Computed values

crystal & space group & case & experimental value & theory & remark & result \\
\hline
alpha-P3N5 & C2/c & - & P3N5 (Imm2): bulk modulus = 116 GPa (powder, synchrotron XRD in a diamond anvil cell to 32.6 GPa) & r²SCAN & - & calculated hydrostatic deformation potential of the lowest direct gap (dE/d ln V) -4.31 eV; K 150 GPa \\
NaMoGa2F6 & Fm-3m & - & - & HSE06 & - & calculated band gap 2.3 eV \\
Cu1 Hf2 Zn3 & Fmmm, orthorhombic & - & - & r²SCAN & - & shortest Cu–Zn bond length 2.44 Å; shortest Hf–Zn bond length 2.88 Å \\
In5 S2 Se1 Te2 & R3̄m, rhombohedral & - & - & rev-vdW-DF2 & doubtful & DOS within ~0.2 eV of E_F 0.381 states/eV per atom \\
La1 Pb1 Ru1 Si1 & P2₁/m, monoclinic & +2% uniaxial strain along [010] & - & PBEsol & - & DOS within ~0.2 eV of E_F 0.413 states/eV per atom; energy difference ΔE with respect to the unstrained lattice 3.193 meV atom⁻¹; stress along the uniaxial loading direction (positive for tension) 2.436 GPa \\
As1 B2 Sb1 & R3m, rhombohedral & on the lattice of B2PSb & - & r²SCAN & without LO-TO splitting & highest Γ-point phonon frequency 741 cm⁻¹ \\
Ni7Ge3 & C2/m & - & - & r²SCAN & - & imaginary part of the interband dielectric function at 0.5 eV 49; imaginary part of the interband dielectric function at 0.75 eV 50; imaginary part of the interband dielectric function at 1 eV 51; imaginary part of the interband dielectric function at 1.25 eV 40; imaginary part of the interband dielectric function at 1.5 eV 31; imaginary part of the interband dielectric function at 2 eV 19 \\
Ir2 Mg8 Ru1 & Immm, orthorhombic & - & - & r²SCAN & - & 11 component of the elastic stiffness tensor in Voigt notation 149 GPa; 12 component of the elastic stiffness tensor in Voigt notation 62.0 GPa; 13 component of the elastic stiffness tensor in Voigt notation 60.1 GPa; 22 component of the elastic stiffness tensor in Voigt notation 115 GPa; 23 component of the elastic stiffness tensor in Voigt notation 72.2 GPa; 33 component of the elastic stiffness tensor in Voigt notation 120 GPa \\
F6 Mg1 Ti1 & R3̄, rhombohedral & holes & - & HSE06 + spin-orbit coupling & The holes are so heavy that they may hop rather than move in bands, which the calculation assumes & S at carrier concentration 1e+18 cm⁻³ and T = 900 K 925 μV/K; S at carrier concentration 1e+19 cm⁻³ and T = 900 K 727 μV/K; S at carrier concentration 1e+20 cm⁻³ and T = 900 K 528 μV/K; S at carrier concentration 1e+21 cm⁻³ and T = 900 K 330 μV/K \\
stillwellite-type LaSiBO₅ & P3₁, trigonal & holes & - & r²SCAN + spin-orbit coupling & - & S at carrier concentration 1e+18 cm⁻³ and T = 900 K 755 μV/K; S at carrier concentration 1e+19 cm⁻³ and T = 900 K 556 μV/K; S at carrier concentration 1e+20 cm⁻³ and T = 900 K 357 μV/K; S at carrier concentration 1e+21 cm⁻³ and T = 900 K 147 μV/K \\
MgMoN2 & P63/mmc & -1% uniaxial strain along [0001] & - & PBEsol & - & energy difference ΔE with respect to the unstrained lattice 1.694 meV atom⁻¹; stress along the uniaxial loading direction (positive for tension) -5.181 GPa \\
Mg1 O6 Si1 Te1 & P3̄1c, trigonal & - & - & HSE06 & - & calculated minimum direct band gap 5.36 eV; calculated band gap with SOC 5.22 eV; calculated smallest same-k valence-to-conduction gap with SOC 5.36 eV \\
Al4 Pt2 Ru1 & R3̄m, rhombohedral & - & - & r²SCAN & - & ρλ figure of merit along the worst transport axis 47.2 ×10⁻¹⁶ Ω m² \\
Ca1 O6 Sn2 Sr1 & P4/mmm, tetragonal & - & - & MACE-MPA-0 (machine-learned potential) & - & atomic volume 14 Å³/atom \\
monoclinic bismuth dioxide (100) grown on orthorhombic magnesium niobate (100) & - & - & - & r²SCAN+rVV10 with HSE06 band edges & - & valence-band offset (BiO₂ minus MgNb₂O₆) 0.804 eV; conduction-band offset (BiO₂ minus MgNb₂O₆) -2.07 eV \\
Ba1 Ca1 F2 & R3̄m, rhombohedral & - & - & LDA & - & elastic modulus C44 20.82 GPa; polycrystalline Poisson's ratio ν (Hill average) 0.339; polycrystalline P-wave velocity 4.654 km/s; polycrystalline transverse sound velocity 2.295 km/s; θ_D from elastic constants 265.2 K \\
Co3 Ni3 Ti2 & Pmmm, orthorhombic & - & - & r²SCAN & - & imaginary part of the interband dielectric function at 3 eV 30; imaginary part of the interband dielectric function at 5 eV 7.3 \\
Cu1 Ge4 Pd3 Sr2 & P4̄m2, tetragonal & - & - & r²SCAN & - & lightness in the CIE L*a*b* color space 72; CIELAB a* (+ red, − green) 13; colour coordinate b* 7; chroma C* 14 \\
cubic Cu₃VS₄ (100) grown on orthorhombic AlGaN₂ (100) [wurtzite (11-20)] & - & - & - & r²SCAN+rVV10 with HSE06 band edges & - & valence-band offset (Cu₃VS₄ minus AlGaN₂) 0.0521 eV; conduction-band offset (Cu₃VS₄ minus AlGaN₂) -2.33 eV \\
Pb5 Rh4 Sn3 & P4̄3m, cubic & +2.4% uniaxial strain along [110], other dimensions held & - & SevenNet-l3i5 (machine-learned potential) & - & lowest zone-centre optic mode frequency (negative when imaginary) 27.03 cm⁻¹ \\
O2 Sr1 & I4/mmm, tetragonal & - & - & r²SCAN & - & magnetic moment per atom 0.0 Bohr magnetons per atom \\
H2 O6 P2 Ti1 & P3̄, trigonal & - & - & HSE06 & - & calculated minimum direct band gap 4.87 eV; calculated band gap with SOC 4.79 eV \\
Ca6 Ga1 Ge2 & Immm, orthorhombic & - & - & r²SCAN & - & calculated band gap 0.0 eV \\
monoclinic Mo₉O₂₆ & P2/c, monoclinic & - & - & r²SCAN & - & shortest Mo–O bond length 1.70 Å \\
(100)-oriented Cr1 Ir1 surface & Pmma, orthorhombic & 12.5 Å film & - & rMS-RPBEl & doubtful: it includes the strain energy of another functional's geometry & surface formation energy 2.7 J/m2 \\
Fe1 Mn3 W2 & R3̄m, rhombohedral & - & - & r²SCAN & - & principal component of the electric field gradient at the tungsten site -1.96 ×10²¹ V/m²; asymmetry parameter of the electric field gradient at W 0.67; principal component of the electric field gradient at the manganese site -1.09 ×10²¹ V/m²; asymmetry parameter of the electric field gradient at Mn 0.33; absolute value of the nuclear quadrupole coupling constant of manganese 8.73 MHz; highest zero-field quadrupole resonance frequency of the Mn nuclei 2.57 MHz \\
Ca1 P1 Ru1 & P4/nmm, tetragonal & - & - & r²SCAN & - & intraband plasma frequency 3.39 eV; rms electron group velocity at E_F 3.38 ×10⁵ m/s; product of electrical resistivity ρ and carrier mean free path λ 15.5 ×10⁻¹⁶ Ω m²; lowest plasma frequency ω_p 3.21 eV; maximum plasma frequency 3.47 eV; best-axis ρλ 15.1 ×10⁻¹⁶ Ω m² \\
TiMo(PO4)3 & R3c & - & - & r²SCAN+U & - & shortest P–O bond length 1.51 Å; shortest Ti–O bond length 1.92 Å; shortest Mo–O bond length 1.94 Å \\
B2 Mo1 Ni1 W1 & Imm2, orthorhombic & - & - & r²SCAN & - & ratio of absorption cross-section to particle volume for a small sphere suspended in water at wavelengths of 400 to 700 nm 11 μm²/μm³; ratio of absorption cross-section to particle volume for a small sphere suspended in water at wavelengths of 700 to 1350 nm 4.3 μm²/μm³ \\
(312)-oriented Ba4 F10 Sr1 surface & I4/m, tetragonal & Ba4 F10 Sr1 termination above Ba4 F10 Sr1, from the bulk band edges & - & r²SCAN & - & VBM depth below vacuum 7.2 eV \\
Au1 Zr8 & I4/mmm, tetragonal & - & - & r²SCAN & - & DOS within ~0.2 eV of E_F 1.245 states/eV per atom \\
double perovskite Sr₂HoNbO₆ & - & - & - & r²SCAN & - & atomic volume 14 Å³/atom \\